Al₄In₂P₅Sb (P3m1) by PBEsol (remark: doubtful: the gap is so narrow that the bands may be inverted) -> mean electron mass 0.36 m_e
InGa4AlSb6 (P3m1) by SOGGA -> energy of formation -0.05 eV/atom
LiK₂BS₃ (C2) by r²SCAN -> calculated band gap 3.39 eV
NaCs₂C₆N₉ (213̄0) surface (P6₃/m), terminated by 0.5 N (out of NaN), with C, 2 N (out of CN₂), C, a half layer of N, Cs, C (out of CN₂), N, NaN₀.₅ (out of NaN) and N beneath by r²SCAN -> surface energy 0.18 J/m2
LaTe₂ (lanthanum ditelluride) (Pma2), mobile holes (h⁺) by HSE06+SOC -> highest power factor over relaxation time (300 K) 34 ×10¹⁰ W/(m K² s), highest power factor over relaxation time (600 K) 59 ×10¹⁰ W/(m K² s), highest power factor over relaxation time (900 K) 72 ×10¹⁰ W/(m K² s)
Fm-3m LiH(100) on I-4 Cu2ZnSnS4(001), fit 2 by r²SCAN+rVV10 -> work of separation 0.681 J/m², shortest distance across 1.67 Å, interface dipole -1.33 eV
Ga₂MgGeO₆ (C2/c) by r²SCAN -> vibrational free energy (50 K) 73 meV/atom, vibrational free energy (100 K) 71 meV/atom, vibrational free energy (200 K) 63 meV/atom, vibrational free energy (298 K) 48 meV/atom, vibrational free energy (600 K) -33 meV/atom, vibrational free energy (1000 K) -196 meV/atom
Hg₂SiS₄ (101) surface (I4̄2m), 15.1 Å film by r²SCAN-L -> surface ionization energy 6.25 eV
intermetallic Mg₄Rh₂PdAg (R3̄m) by r²SCAN -> unscreened plasma energy of free electrons 5.55 eV, lowest plasmon 13.84 eV, plasmonic quality −ε1/ε2 at 633 nm 0.50, sunlight absorbed by an opaque piece 35 %, daylight through a 10 nm film 33 %, width of hyperbolic range 0.00 eV
CuPS4 (C2/c), at 300 K by r²SCAN+rVV10 -> lattice thermal conductivity 2.6 W/(m K), isotopically pure lattice thermal conductivity 2.6 W/(m K), lattice thermal conductivity in 100 nm grains 2.3 W/(m K), lattice thermal diffusivity 1.8 mm²/s, isochoric heat capacity 1.46 MJ/(m³ K), heat capacity weighted anharmonic linewidth percent of frequency 3.9
Mo2CuGa5 (P-4m2) by r²SCAN -> field gradient Vzz (Mo) -9.31 ×10²¹ V/m², field gradient's asymmetry (Mo) 0.24, quadrupole coupling size (Mo) 4.96 MHz, highest NQR line (Mo) 1.47 MHz, field gradient Vzz (Cu) -2.90 ×10²¹ V/m², field gradient's asymmetry (Cu) 0.00
PbFCl-type barium hydride chloride by r²SCAN+rVV10 -> bulk modulus 38 GPa
intermetallic TaNiRh (P6₃/mmc) by r²SCAN -> absorption of a small sphere in water (400 to 700 nm) 8.4 μm²/μm³, absorption of a small sphere in water (700 to 1350 nm) 4.7 μm²/μm³
Ba₄NaB₃N₆ (Im3̄m) by r²SCAN -> field gradient Vzz (Na) 0.00 ×10²¹ V/m², field gradient Vzz (Ba) -9.63 ×10²¹ V/m², field gradient's asymmetry (Ba) 0.00, quadrupole coupling size (Ba) 55.0 MHz, highest NQR line (Ba) 27.5 MHz, field gradient Vzz (B) -3.40 ×10²¹ V/m²
C₁₈H₁₄ClF₃O₂ (P2₁) by r²SCAN+rVV10 shifted to the HSE06 gap -> refractive index at 589 nm (along b) 1.59, refractive index at 589 nm (at 15° from a) 1.76, refractive index at 589 nm (at 11° from c) 1.86
w-boron nitride (P6₃mc), O_N by r²SCAN with HSE06 band edges -> emission width at 300 K (hole capture at charge -1) 1.13 eV
V2GaC (P63/mmc), -0.5% uniaxial strain along [1-100] by PET-MAD-S 1.6 (machine-learned potential) -> volume 11.7 Å³/atom
Sr6YAl(BO3)6 (R-3) by an estimate of Ce³⁺'s light (r²SCAN+U ΔSCF and a learned potential's force constants) -> estimated Stokes shift of Ce³⁺ 0.15 eV, estimated width of each of Ce³⁺'s two emission bands at 300 K 168 meV
Y3Zr3NiTe2 (P-62m) by r²SCAN -> volume 24.2 Å³/atom
SrCa2YSe4 (P2/m) by r²SCAN+rVV10 -> unscreened plasma energy of free electrons 3.30 eV, least unscreened plasma energy over polarisations 3.12 eV, lowest plasmon 1.48 eV, width of clear window above plasmon 2.15 eV, sunlight absorbed by an opaque piece 71 %, daylight through a 10 nm film 93 %
BaCo₂P₄O₁₄ (P1̄) by r²SCAN+U shifted to the HSE06 gap -> refractive index at long wavelengths 1.77, electronic permittivity 3.15, refractive index at 589 nm 1.86, birefringence at long wavelengths 0.075, birefringence at 589 nm 0.108, Abbe number 8.7
LaSiP3 (P21/c), O on P's site, site 4e at 0.32 0.71 0.74, in the growth that favours it most by r²SCAN with HSE06 band edges (remark: further charges may be stable) -> formation energy with Fermi level in mid gap 1.48 eV
titanium ruthenium osmium silicide TiRuOsSi (F4̄3m) by r²SCAN -> energy of formation -0.84 eV/atom
SnCr₂TeO₈ (Cmmm) by r²SCAN+U shifted to the HSE06 gap -> onset of direct absorption at 1 per μm 3.92 eV, calculated onset above band gap 1.16 eV, onset of direct absorption at 10 per μm 4.86 eV, direct absorption at 589 nm 0.00 per μm, efficiency of an ideal solar cell 0.5 μm thick by direct absorption 0.7 %